Simulation summary

Compound	Symmetry	System	expt.	Theory	Remark	Result
CaPS3	P2_1/c	Sb substitutional on S (site 2 of 3), 1 of 24 replaced	-	LDA	doubtful: differences from other cells or methods may come from unequal k-meshes, smearings or other settings	largest spin moment on one atom 0.716 μB
SmOF(001) surface	Pnma	3.4 Å slab	-	r2SCAN	-	largest spin moment on one atom 4.897 μB
HfNb2MoO6	R3	-	-	r2SCAN	doubtful: two programs disagree under PBEsol	largest spin moment on one atom 0.959 μB
CuMnO2	P-1	-1% uniaxial strain along [100]	unstrained CuMnO2 (triclinic, magnetically ordered, P-1): ordered moment 3.05 μB (powder, for Mn, earlier neutron diffraction)	PBEsol	-	largest spin moment on one atom 3.466 μB; energy relative to the unstrained cell 0.729 meV/atom; uniaxial stress, positive in tension -1.897 GPa
Cs2CaMn2Te4	C2/m	same cell size and shape as Cs2CaCd2Te4	-	PBEsol	-	largest spin moment on one atom 4.103 μB
CuMn2Se4	Fd-3m	moments aligned ↑↑↓↓	-	HSE06	-	largest spin moment on one atom 3.798 μB
Gadox (Gd2O2S)	-	-	ordered moment 6.78 μB (powder, for Gd, 1.8 K, magnetisation plateau above 12 T)	PBEsol	-	largest spin moment on one atom 6.777 μB
NpI3	P6_3/m	-	-	PBEsol	not the ground state	largest spin moment on one atom 3.868 μB
Cs2K2OsO4(010) surface	C2/m	6.4 Å slab	-	PBEsol	-	largest spin moment on one atom 0.812 μB
cubic FeF3	Pm-3m	moments aligned ↑↑↓↓	FeF3 (pyrochlore, Fd-3m): ordered moment 3.32 μB (for Fe, neutron diffraction)	r2SCAN	-	largest spin moment on one atom 4.066 μB; energy relative to the parallel start -42.30 meV per Fe atom
ordered Sc0.625Al0.375N	P4mm	neutral Al vacancy (site 2 of 2), supercell size: 32 atoms	-	LDA	-	largest spin moment on one atom 0.135 μB
ScFeO3	Pnma	-	ScFeO3 (R3c): ordered moment 3.71 μB (for Fe, 5 K, neutron powder diffraction)	r2SCAN	-	largest spin moment on one atom 4.051 μB
V5Te8	C2/m	-	-	HSE06	-	largest spin moment on one atom 2.070 μB
Ba2Cu2Cr2TeS5	Pm	-	-	SCAN+rVV10	-	largest spin moment on one atom 3.070 μB
Sr3RuFe2O9	P4/mmm	-	-	HSE06	-	largest spin moment on one atom 3.831 μB
zircon-type NdCrO4(110) surface	-	5.1 Å slab	-	HSE06	-	largest spin moment on one atom 2.833 μB
calcite-type FeBO3	R-3c	-	ordered moment 4.7 μB (for Fe, at 77 K)	PBEsol	-	largest spin moment on one atom 3.675 μB
TiV2MoO6	R3	-	-	r2SCAN	doubtful	largest spin moment on one atom 1.743 μB
wolframite NiWO4	-	moments aligned ↑↑↓↓	NiWO4 (P2/c): ordered moment 2.25 μB (for Ni, by neutron diffraction, on a single crystal)	HLE16	-	largest spin moment on one atom 1.499 μB
CoSb2O6	P-31m	-	CoSb2O6 (P42/mnm): ordered moment 3.3 μB (powder, for Co, neutron diffraction)	LDA (VWN)	-	largest spin moment on one atom 2.597 μB
BaEuCu2Se2F2	P4mm	-	-	r2SCAN	-	largest spin moment on one atom 6.565 μB
BaSr2CrF8	P-1	-	-	HLE16	-	largest spin moment on one atom 3.917 μB
MgMoF6	P-31c	+1.6% biaxial strain in the (0001) plane	-	r2SCAN	-	largest spin moment on one atom 1.290 μB; energy relative to the unstrained cell 1.126 meV/atom; mean in-plane stress, positive in tension 0.865 GPa
Tl2RhF6	Fm-3m	uniaxial strain ∥ [110]: -3%	-	HSE06	-	largest spin moment on one atom 0.763 μB